Calculated properties

Pu2ScRb3Te6 in C2/m, #12 by r²SCAN+rVV10 shifted to the HSE06 gap → computed onset–gap separation (E_onset − E_gap) 0.37 eV, direct absorption edge (α = 10 μm⁻¹) 2.98 eV, coefficient of direct absorption for 589 nm light 0.29 per μm, maximum theoretical PV efficiency for a 0.5-micrometer-thick absorber (direct absorption only) 14.2 %
Mn2NdBaO6 in P4/mmm, #123 by r²SCAN+U → λ_dip (reflectance) 500 nm, R at the reflectance dip 6 %
AlGaZn2Zr2 in P-6m2, #187 by DFT (r2SCAN) → interband imaginary permittivity ε″ at 0.5 eV 16, interband imaginary permittivity ε″ at 0.75 eV 18, interband imaginary permittivity ε″ at 1 eV 22, interband imaginary permittivity ε″ at 1.25 eV 22, interband imaginary permittivity ε″ at 1.5 eV 20, interband imaginary permittivity ε″ at 2 eV 19
ordered In0.125Ga0.875N in Cm, #8, electrons in the conduction band by HSE06 with spin–orbit coupling → thermoelectric power at 900 K and a carrier density of 1e+18 cm⁻³ -425 μV/K, thermoelectric power at 900 K and a carrier density of 1e+19 cm⁻³ -233 μV/K, thermoelectric power at 900 K and a carrier density of 1e+20 cm⁻³ -84 μV/K
GaZnCuRu in Pmmm, #47 by DFT (r2SCAN) → real permittivity ε′ at 633 nm -0.16, ε2 at 633 nm 9.6
IrCrTe in Cmcm, #63, at 4 GPa by HSE06+D3(BJ) → density of states within about 0.2 eV of the Fermi energy 0.248 states/eV per atom, Hill shear modulus 90.19 GPa, polycrystalline Young's modulus (Hill) 216.5 GPa, Poisson's ratio (Hill) 0.200
OsRuCsO6 in Imma, #74 by DFT (r2SCAN) → magnetization M 0.0 μB/atom
P-4m2 InGaAs2(100) [zincblende (110)]/I-42d AgInSe2(110) interface by r²SCAN+rVV10 → interfacial work of separation 1.18 J/m^2, minimum film–substrate interatomic distance 2.45 Å, interface dipole -0.14 eV
GaNiTa in P-62m, #189, -2% biaxial strain in the (0001) plane by DFT (r2SCAN) → computed bandgap 0.0 eV
ReMo2SSe5 in Cm, #8, 2D sheet, 1 layer by r²SCAN+D3(BJ) → cleaving energy 0.5 J/m^2
BaSrMgZn in P4mm by DFT (r2SCAN) → interband imaginary permittivity ε″ at 0.5 eV 85, interband imaginary permittivity ε″ at 0.75 eV 52, interband imaginary permittivity ε″ at 1 eV 23, interband imaginary permittivity ε″ at 1.25 eV 13, interband imaginary permittivity ε″ at 1.5 eV 10, interband imaginary permittivity ε″ at 2 eV 12
HfCu2Te3 in C2/m, #12, (100) surface, Cu-terminated, with Te beneath by DFT (r2SCAN) → specific surface energy 0.2 J/m^2
Sn3Ti2 in Cmce, #64 by DFT (r2SCAN) → reflectance at a wavelength of 450 nm 50 %, reflectance at a wavelength of 550 nm 52 %, reflectance at a wavelength of 633 nm 54 %, reflectance at a wavelength of 650 nm 55 %
Dy2B4C in Immm, #71 by DFT (r2SCAN) → minimum B–C interatomic distance 1.49 Å, first-neighbor distance r(B–B) 1.77 Å, minimum Dy–C interatomic distance 2.41 Å
Li2Cu4TiWTe8 in I-4m2 by DFT (r2SCAN) → shear modulus G 11 GPa, Young modulus 27 GPa
V2TlCsBr8 in R-3, #148 by hybrid DFT (HSE06) → max. abs. magnetic moment per V atom (within atomic spheres) 1.75 μB
Ga2AuSc5 in I4/mcm, #140 by DFT (r2SCAN) → hyperbolic bandwidth 0.00 eV, absorptive part ε2 of the interband dielectric function averaged from 800 to 2500 nm 42
monoclinic HfO2 in P21/c, Si on Hf's site next to interstitial O by DFT (r2SCAN) → metastable (0/-) defect level above the top of the valence band 2.03 eV, metastable (-/2-) defect level above the top of the valence band 1.16 eV, metastable (2-/3-) defect level above the top of the valence band 4.65 eV
Mn2HTeBr in I4mm, #107 by r²SCAN+rVV10 → maximum local moment m_max 3.76 μB, spontaneous magnetization 0.00 T, min(E_non-FM) − EFM -314.5 meV per magnetic atom
GeAs4Se7 in P-3m1, #164 by HSE06 with spin–orbit coupling → intrinsic Seebeck coefficient at 600 K -220 μV/K, intrinsic Seebeck coefficient at 900 K -141 μV/K
Fe2EuP2 in I4/mmm, #139 by DFT (r2SCAN) → reflectance at a wavelength of 450 nm 42 %, reflectance at a wavelength of 550 nm 53 %, reflectance at a wavelength of 633 nm 51 %, reflectance at a wavelength of 650 nm 51 %
LuBiSc2B4O12 in P1, #1 by DFT (r2SCAN) → self-trapping energy EST for electrons 1.08 eV, self-trapped electron level depth 2.53 eV, small electron polaron binding energy on a metal or metalloid site 1.08 eV
Ba4SbPO in I4mm, #107 by r²SCAN+rVV10 → hydrostatic pressure coefficient of the energy gap -42.4 meV/GPa, computed band gap volume deformation potential 1.70 eV, computed rate of change of the minimum vertical gap with the natural logarithm of volume 1.70 eV, bulk modulus 39.9 GPa
plutonium triiodide, 2D sheet by DFT (LDA) → magnetization M 1.2 μB/atom
NiZr2Si in P21/m, #11 by DFT (r2SCAN) → ρλ along the worst axis 23.4 ×10⁻¹⁶ Ω m²
Cr3Sc2Ge4 in P21/c, #14 by DFT (r2SCAN) → atomic volume 16 A^3/atom
SrAg2GeSeS3 in P1, electrons by HSE06 with spin–orbit coupling → thermoelectric power at 600 K and a carrier density of 1e+18 cm⁻³ -423 μV/K, thermoelectric power at 600 K and a carrier density of 1e+19 cm⁻³ -235 μV/K, thermoelectric power at 600 K and a carrier density of 1e+20 cm⁻³ -109 μV/K
C4H10Cl2N10Zn in C2/c, #15, +2.4% biaxial strain in the (001) plane by HSE06+D3 → unit-cell edge length a 13.74 Å, b lattice parameter 9.961 Å, unit-cell edge length c 10.88 Å, crystallographic density Dx 1.803 g/cm^3, average nearest-neighbor distance 1.248 Å, minimum first-shell coordination distance d_min of Cl 2.277 Å; vs measured: C4H10Cl2N10Zn (C2/c): a = 13.358, b = 9.694, c = 10.999 Å (single crystal, 120 K, single-crystal X-ray diffraction, on the paper's own axes)
AlInCa2S5 in Cmc21, #36, positive charge carriers (holes) by r²SCAN with spin–orbit coupling → thermoelectric power at 300 K and a carrier density of 1e+18 cm⁻³ 647 μV/K, thermoelectric power at 300 K and a carrier density of 1e+19 cm⁻³ 449 μV/K, thermoelectric power at 300 K and a carrier density of 1e+20 cm⁻³ 256 μV/K
SnAl2O5 in Cmcm, #63 by rigid-ion Morse (force field) → softest optical mode frequency at q = 0 (negative if unstable) 92.59 cm^-1
Cu5Ni6As in Immm, #71 by DFT (r2SCAN) → ρλ along the worst axis 16.1 ×10⁻¹⁶ Ω m²
Al4Mg4CaSrN8 in P1, #1 by DFT-PBEsol → unit-cell edge length a 5.989 Å, b lattice parameter 6.002 Å, unit-cell edge length c 6.574 Å, crystallographic density Dx 3.379 g/cm^3, average nearest-neighbor distance 2.000 Å